Table 7. Ionization energy of some elements
Element	IE (eV)
silver	7.58
cadmium	8.99
indium	5.79
tin	7.34